Crystal & Symmetry & Case & Theory & Result & experiment \\
\hline
pyrochlore Tl$_{2}$Mn$_{2}$O$_{7}$ & - & - & r2SCAN+U fit to orders & magnon band width W$_{mag}$ (fit to spin configurations) 49 meV; paramagnetic Curie temperature θ$_{p}$ by total-energy mapping of magnetic orders 211 K; magnon stiffness by total-energy mapping analysis 75 meV Å² & Curie-Weiss temperature = 175 K \\
Ac2CoMnO6 & C2/m & - & r2SCAN+U fit to orders & magnon band width W$_{mag}$ (fit to spin configurations) 174 meV; paramagnetic Curie temperature θ$_{p}$ by total-energy mapping of magnetic orders 484 K; magnon stiffness by total-energy mapping analysis 209 meV Å² & - \\
Mn$_{2}$F$_{5}$ & C2/m, monoclinic & - & r2SCAN+U fit to orders & magnon band width W$_{mag}$ (fit to spin configurations) 110 meV; paramagnetic Curie temperature θ$_{p}$ by total-energy mapping of magnetic orders 347 K; spin-wave velocity v$_{sw}$ from exchange constants fitted to different magnetic orders 8.3 km/s; Néel temperature in the mean-field approximation from a fit to the energies of magnetic configurations 460 K & Mn2F5 (phase not stated): Curie-Weiss temperature = -45 K (magnetic susceptibility) \\
CoVO$_{3}$ & Cmcm, orthorhombic & transition: Curie & r2SCAN+U fit to orders & magnon band width W$_{mag}$ (fit to spin configurations) 95 meV; magnon stiffness by total-energy mapping analysis 34 meV Å² & - \\
NiCrF$_{6}$ & I4/m, tetragonal & - & r2SCAN+U fit to orders & magnon band width W$_{mag}$ (fit to spin configurations) 78 meV; paramagnetic Curie temperature θ$_{p}$ by total-energy mapping of magnetic orders 150 K; magnon stiffness by total-energy mapping analysis 90 meV Å² & - \\
BaMn$_{2}$O$_{3}$ & Immm, orthorhombic & - & r2SCAN+U fit to orders & magnon band width W$_{mag}$ (fit to spin configurations) 31 meV; paramagnetic Curie temperature θ$_{p}$ by total-energy mapping of magnetic orders -368 K; spin-wave velocity v$_{sw}$ from exchange constants fitted to different magnetic orders 12.0 km/s; Néel temperature in the mean-field approximation from a fit to the energies of magnetic configurations 277 K & - \\
RbCr$_{5}$Te$_{6}$Se$_{2}$ & C2/m, monoclinic & - & r2SCAN fit to orders & magnon band width W$_{mag}$ (fit to spin configurations) 109 meV; paramagnetic Curie temperature θ$_{p}$ by total-energy mapping of magnetic orders 397 K; magnon stiffness by total-energy mapping analysis 138 meV Å² & - \\
CaCdCr$_{4}$Te$_{8}$ & F$\bar{4}$3m, cubic & - & r2SCAN fit to orders & magnon band width W$_{mag}$ (fit to spin configurations) 111 meV; paramagnetic Curie temperature θ$_{p}$ by total-energy mapping of magnetic orders 426 K; magnon stiffness by total-energy mapping analysis 137 meV Å² & - \\
HTT La$_{2}$NiO$_{4}$ & - & - & r2SCAN+U fit to orders & magnon band width W$_{mag}$ (fit to spin configurations) 128 meV; paramagnetic Curie temperature θ$_{p}$ by total-energy mapping of magnetic orders -580 K; spin-wave velocity v$_{sw}$ from exchange constants fitted to different magnetic orders 52.8 km/s; Néel temperature in the mean-field approximation from a fit to the energies of magnetic configurations 506 K & La2NiO4 (phase not stated): Curie-Weiss temperature = -500 K (approximate, high-temperature Curie-Weiss fit, magnetic susceptibility) \\
KPdCrF$_{6}$ & F$\bar{4}$3m, cubic & - & r2SCAN+U fit to orders & magnon band width W$_{mag}$ (fit to spin configurations) 117 meV; paramagnetic Curie temperature θ$_{p}$ by total-energy mapping of magnetic orders 215 K; magnon stiffness by total-energy mapping analysis 91 meV Å² & - \\
RbFeCl3 & Cmmm & - & r2SCAN+U+rVV10 fit to orders & magnon band width W$_{mag}$ (fit to spin configurations) 30 meV; paramagnetic Curie temperature θ$_{p}$ by total-energy mapping of magnetic orders -284 K; spin-wave velocity v$_{sw}$ from exchange constants fitted to different magnetic orders 13.5 km/s & RbFeCl3 (P63/mmc): Curie-Weiss temperature = 8 K (fit above 80 K) \\
CoF$_{3}$ & Pnma, orthorhombic & - & r2SCAN+U fit to orders & magnon band width W$_{mag}$ (fit to spin configurations) 74 meV; paramagnetic Curie temperature θ$_{p}$ by total-energy mapping of magnetic orders -604 K; spin-wave velocity v$_{sw}$ from exchange constants fitted to different magnetic orders 24.4 km/s; Néel temperature in the mean-field approximation from a fit to the energies of magnetic configurations 567 K & - \\